{"compound": "Ba2 Bi1 O6 Y1", "space_group": "R-3, #148", "method": "r2SCAN", "formation energy per atom [eV/atom]": -2.67}
{"compound": "Sr4CuO6", "space_group": "C2/c", "method": "HSE06", "calculated band gap E_g [eV]": 1.24}
{"compound": "Ag2 F6 Tl1", "space_group": "P2_1/c, #14", "method": "r2SCAN", "N(E_F) including spin-orbit coupling [per eV per atom]": 0.23}
{"compound": "K3 Pa1 Pb2 S6", "space_group": "C2/m, #12", "system": "at T = 300 K", "method": "r²SCAN+rVV10", "percentage ratio of third-order to harmonic forces under classical thermal sampling": 21, "percentage of the inverse lifetime of heat-carrying phonons due to four-phonon collisions": 9, "percent of lattice heat conduction due to interband phonon tunneling": 16}
{"compound": "Mg2 O8 Sr1 V2", "space_group": "I4_1cd, #110", "method": "r2SCAN", "largest linear electro-optic coefficient [pm/V]": 0.66, "largest product of the cubed refractive index and the Pockels coefficient [pm/V]": 4.25, "maximum n³r/ε with ε along the applied field [pm/V]": 0.32}
{"compound": "Ge1 Mo1 Ti1", "space_group": "Pmmn, #59", "method": "r2SCAN", "Ti–Ge nearest-neighbor distance [Å]": 2.59, "Mo–Ge nearest-neighbor distance [Å]": 2.64}
{"compound": "Ba4 O12 Ti3 U1", "space_group": "I4/mmm, #139", "method": "r²SCAN+U", "E_above_hull [meV atom⁻¹]": 30, "theoretical density [g/cm³]": 6.70}
{"compound": "Ni4 Rh3", "space_group": "I4/mmm, #139", "method": "PBEsol+DMFT", "highest long-lived on-site d-electron moment in the paramagnetic (PM) phase [μ_B]": 0.287, "largest instantaneous d-shell magnetic moment [μ_B]": 1.304, "quasiparticle mass renormalization": 1.735}
{"compound": "LaPSe4", "space_group": "P21/m", "method": "r²SCAN+rVV10", "C46 [GPa]": 2.5}
{"compound": "Al1 Ga2 Zn9", "space_group": "P4/mmm, #123", "method": "r2SCAN", "mean atomic volume [Å³/atom]": 15.0}
{"compound": "Br6 Sb1 Tl3", "space_group": "P2_1/c, #14", "method": "r²SCAN+rVV10", "E_above_hull [meV atom⁻¹]": 19, "cohesive energy [eV/atom]": 2.71, "theoretical density [g/cm³]": 5.89, "formation energy E_f calculated with spin–orbit coupling (SOC) [eV/atom]": -0.781}
{"compound": "Co1 Cr2 Ni6", "space_group": "Fmmm, #69", "method": "r2SCAN", "plasma frequency [eV]": 3.34, "r.m.s. Fermi speed [×10⁵ m/s]": 2.12, "ρ·λ [×10⁻¹⁶ Ω m²]": 10.9, "lowest Drude plasma frequency [eV]": 3.12, "largest principal plasma frequency [eV]": 3.56, "ρλ along the most favorable axis [×10⁻¹⁶ Ω m²]": 10.2}
{"compound": "CaAuSb", "space_group": "P63/mmc", "method": "r2SCAN", "bulk modulus B [GPa]": 59}
{"compound": "Al1 C2 Mo1 Ti2", "space_group": "P6_3mc, #186", "system": "In dopant on an Al site (InAl), 1 out of 8", "method": "PET-OMat-S (machine-learned potential)", "substitution energy E_sub [eV]": 0.59}
{"compound": "C6H12N2O4", "space_group": "P-1, #2", "system": "under 4 GPa", "method": "rVV10", "remark": "doubtful: the cell isn't fully relaxed", "mean atomic volume [Å³/atom]": 7.2, "experimental value": "C6H12N2O4 (P-1) at ambient pressure: volume 8.17 Å³/atom (120 K, diffraction)"}
{"compound": "Cd2 Hf1 O6 Sn1", "space_group": "R3, #146", "system": "Al dopant on a Sn site (AlSn), 1 out of 4", "method": "r2SCAN", "total spin magnetic moment of the cell [μ_B]": 1, "largest atomic spin magnetic moment [μ_B]": 0.121}
{"compound": "Ca1 F2", "space_group": "Fm-3m, #225", "system": "Na-O pair (NaCa–OF)", "method": "HSE06", "remark": "the host may rearrange around Na_Ca–O_F(0); the host may rearrange around O_F(+1)", "E_bind (positive if bound) for Na_Ca[−] + O_F[+] -> (Na_Ca-O_F)[0] [eV]": 0.92}
{"compound": "(010)-oriented Mn3 Pd7 surface", "space_group": "C2/m, #12", "system": "outermost layer Mn3 Pd7, subsurface Mn3 Pd7", "method": "r2SCAN", "change in distance of the outermost Mn atoms from the slab midplane on relaxation [Å]": -0.04, "change in distance of the outermost Pd atoms from the slab midplane on relaxation [Å]": -0.02}
{"compound": "Sn3F8", "space_group": "P21/c", "method": "r²SCAN+rVV10", "average on-site force constant of Sn [N/m]": 276, "average on-site force constant of F [N/m]": 110}
{"compound": "Zn2SnSiP4", "space_group": "I-4", "system": "(101) surface, ending in half a plane of Zn over P", "method": "r2SCAN", "work function Φ [eV]": 4.93}
{"compound": "LaYbS3", "space_group": "Pnma", "method": "r2SCAN", "avg. Bader charge (La) [e]": 1.97, "avg. Bader charge (Yb) [e]": 1.86, "avg. Bader charge (S) [e]": -1.27}
{"compound": "Al2 Ga1 La8", "space_group": "C2/m, #12", "method": "r2SCAN", "shear modulus [GPa]": 13.4, "elastic modulus (E) [GPa]": 35.9, "Poisson coefficient": 0.34, "theoretical density [g/cm³]": 5.94, "bulk modulus −V(∂P/∂V) [GPa]": 37.6, "universal elastic anisotropy index": 2.0}
{"compound": "Sc2RhAu", "space_group": "P4/mmm", "method": "r2SCAN", "absorptive part of the interband relative permittivity at 3 eV": 6.9, "absorptive part of the interband relative permittivity at 5 eV": 8.6}
{"compound": "ordered Sc0.5In0.25Al0.25N", "space_group": "Pm, #6", "system": "-1% uniaxial deformation along [010]", "method": "DSH", "calculated E_g (direct) [eV]": 3.533}
{"compound": "Ag1 Ba1 La1 Se1 Te2", "space_group": "Cmcm, #63", "method": "r²SCAN + spin-orbit coupling", "undoped a-axis Seebeck coefficient at 600 K [uV/K]": -99, "undoped a-axis Seebeck coefficient at 900 K [uV/K]": -124, "Seebeck coefficient along b at zero doping and T = 600 K [uV/K]": 128, "Seebeck coefficient along b at zero doping and T = 900 K [uV/K]": 87, "Seebeck tensor component S_cc at 600 K without doping [uV/K]": -458, "Seebeck tensor component S_cc at 900 K without doping [uV/K]": -365}
{"compound": "Cu3 Sr5", "space_group": "I4/mcm, #140", "method": "r2SCAN", "Re(ε) at 633 nm": -8.6, "optical dielectric constant (imaginary part, 633 nm)": 8.3}
{"compound": "ordered Sr0.5Ca0.5O2", "space_group": "C2/m, #12", "method": "r²SCAN+rVV10", "formation energy per atom [eV/atom]": -2.16}
{"compound": "Ag1 Gd3 S7 Si1", "space_group": "P6_3, #173", "method": "r2SCAN", "μ_0M [T]": 0.32}
{"compound": "La1 Pd4 Sr3", "space_group": "P4/mmm, #123", "method": "r2SCAN", "bulk modulus B [GPa]": 49}
{"compound": "Bi3 In5 S12", "space_group": "C2/m, #12", "system": "Pb dopant on a Bi site (PbBi), Wyckoff 4i, x = 0.45, y = 0, z = 0.29, growth conditions giving the defect its lowest formation energy", "method": "r²SCAN with HSE06 band edges", "defect formation energy E^f for a mid-gap Fermi level [eV]": 0.04}
{"compound": "Ba2 O6 Sr1 W1", "space_group": "C2/m, #12", "system": "La dopant on a Ba site (LaBa)", "method": "r²SCAN with HSE06 band edges", "remark": "further charges may be stable", "free-to-bound emission linewidth at 300 K (hole capture in charge state 0) [eV]": 0.66}
{"compound": "Ag1 Nb1 S3", "space_group": "Cmcm, #63", "system": "electrons", "method": "HSE06 + spin-orbit coupling", "peak relaxation-time-normalized power factor at 300 K [×10¹⁰ W/(m K² s)]": 3.1, "peak relaxation-time-normalized power factor at 600 K [×10¹⁰ W/(m K² s)]": 10, "peak relaxation-time-normalized power factor at 900 K [×10¹⁰ W/(m K² s)]": 20}